{"compound": "InGaTe2", "system": "nanosheet, two layers, turned 180°, Te over In", "method": "SevenNet-l3i5+D3(BJ) (machine-learned potential)", "binding energy per unit area between the two layers [J/m²]": 0.266}
{"compound": "Ta2NbRu3", "space_group": "P4/mmm, tetragonal", "method": "r²SCAN", "computed E_gap [eV]": 0.00}
{"compound": "NiRuIr", "space_group": "Imm2, orthorhombic", "method": "r²SCAN", "V/N [Å³ per atom]": 12.8}
{"compound": "Cr3SeCl7", "space_group": "P3m1, trigonal", "system": "double counting: following, kelvin: 600", "method": "PBEsol+DMFT at 600 K", "magnetic-ion share of the DMFT DOS at the gap edge where that share is smaller (0 if gapless or if a wide band sets the gap) [%]": 64, "DMFT lasting moment m averaged over the Cr sites [Bohr magnetons]": 3.1}
{"compound": "Lu2Y3P4", "space_group": "C2/m, monoclinic", "method": "r²SCAN", "heat of formation [eV atom⁻¹]": -1.61}
{"compound": "HfRhCoAl", "space_group": "P4mm, tetragonal", "method": "r²SCAN", "heat of formation [eV atom⁻¹]": -0.69}
{"compound": "CaGaSi", "space_group": "P-6m2, hexagonal", "method": "r²SCAN", "solar-weighted absorptance of a planar surface [%]": 54, "plasmonic FOM (−Re ε/Im ε) at 532 nm": 0.00, "R at 532 nm [%]": 39, "daylight transmittance at a film thickness of 10 nm [%]": 43, "variation of reflectance R with polarisation at 532 nm [points]": 20}
{"compound": "GaB2P3", "space_group": "I-4m2, tetragonal", "method": "PBEsol", "stiffness matrix element C13 [GPa]": 75.96, "stiffness matrix element C33 [GPa]": 262.1, "stiffness matrix element C44 [GPa]": 114.0, "Voigt-Reuss-Hill Poisson ratio ν_VRH": 0.197, "empirically predicted hardness HV [GPa]": 15.25, "longitudinal wave velocity of the polycrystalline aggregate [km s⁻¹]": 8.591}
{"compound": "NaScI3", "space_group": "P-6c2, hexagonal", "method": "r2SCAN+rVV10", "crystal density [g/cm^3]": 4.43, "energy relative to the most stable decomposition products [meV atom⁻¹]": 63, "atomization energy per atom [eV atom⁻¹]": 3.24, "density of states at the Fermi level [per eV per atom]": 0.44}
{"compound": "KV3Te3", "space_group": "P-6, hexagonal", "method": "PBEsol", "magnetic moment [μB/atom]": 0.23}
{"compound": "Ga2AlN3", "space_group": "I-4m2", "method": "PBEsol", "V/N [Å³ per atom]": 11.1}
{"compound": "Mg3Zn2CdS3Se3", "space_group": "P31m, trigonal", "method": "PBEsol", "⟨ε∞⟩": 5.586, "directionally averaged long-wavelength refractive index": 2.363}
{"compound": "magnesium indium selenide", "space_group": "I-4, tetragonal", "method": "DD-RSH-CAM with spin-orbit coupling", "computed smallest vertical gap relative to the band gap Eg, both from DD-RSH-CAM [eV]": 0.00}
{"compound": "ruthenium diselenide", "space_group": "P42/mnm, tetragonal", "method": "r²SCAN", "V/N [Å³ per atom]": 20.3, "experiment": "RuSe2 (Pa-3): volume 17.41 Å³/atom (diffraction)"}
{"compound": "bismuth(III) nitride", "space_group": "P63/mmc, hexagonal", "method": "r²SCAN", "V/N [Å³ per atom]": 17.2}
{"compound": "sodium metathioantimonite", "space_group": "Cc, monoclinic", "method": "rev-vdW-DF2", "crystal density [g/cm^3]": 3.56, "energy relative to the most stable decomposition products [meV atom⁻¹]": 23, "experiment": "NaSbS2 (β, NaCl type, high-temperature modification, Fm-3m): density 3.54 g/cm³ (directly measured, not X-ray density)"}
{"compound": "MgNiF4", "space_group": "Cmmm, orthorhombic", "method": "PET-OMat, quasi-harmonic to first order (on a structure that the potential relaxed and DFT didn't)", "orientationally averaged coefficient of linear thermal expansion α at 300 K from a machine-learned interatomic potential [ppm/K]": 11.4, "MLIP-predicted mean CLTE, 300 K to 1000 K [ppm/K]": 13.5, "MLIP-predicted mode-averaged Gruneisen parameter at T = 300 K": 1.07, "a-axis CTE at 300 K (MLIP) [ppm/K]": 17.0, "b-axis CTE at 300 K (ML potential) [ppm/K]": 17.3, "MLIP-predicted c-axis CTE at 300 K [ppm/K]": -0.3}
{"compound": "TlSe-type KInS2", "method": "r²SCAN", "magnetic moment [μB/atom]": 0.00}
{"compound": "MgCoNi2B2", "space_group": "P6222, hexagonal", "system": "no spin", "method": "r²SCAN", "heat of formation [eV atom⁻¹]": -0.32}
{"compound": "InGaSe2S", "space_group": "Cc, monoclinic", "method": "r²SCAN", "heat of formation [eV atom⁻¹]": -0.71}
{"compound": "Li2MnWO6", "space_group": "R-3, rhombohedral", "method": "r²SCAN", "V/N [Å³ per atom]": 9.5}
{"compound": "beta-trilithium antimonide", "system": "-0.5% uniaxial strain along [111]", "method": "revTPSS", "energy difference ΔE with respect to the unstrained lattice [meV atom⁻¹]": 0.554, "σ_uniaxial (tensile > 0) [GPa]": -0.528}
{"compound": "B2 MgAg", "space_group": "Pm-3m, cubic", "system": "+1.6% biaxial strain in the (110) plane", "method": "optB88-vdW", "DOS near EF (about ±0.2 eV) [states/eV per atom]": 0.284, "⟨vF⟩ [10⁵ m/s]": 12.88, "orientationally averaged unscreened plasma frequency [eV]": 8.496, "directionally averaged resistivity–mean free path product [10⁻¹⁶ Ω m²]": 9.297, "direction-averaged in-plane stress σip (positive for tension) [GPa]": 2.191}
{"compound": "LaNi5P3", "space_group": "Cmcm, orthorhombic", "method": "r²SCAN", "heat of formation [eV atom⁻¹]": -0.86}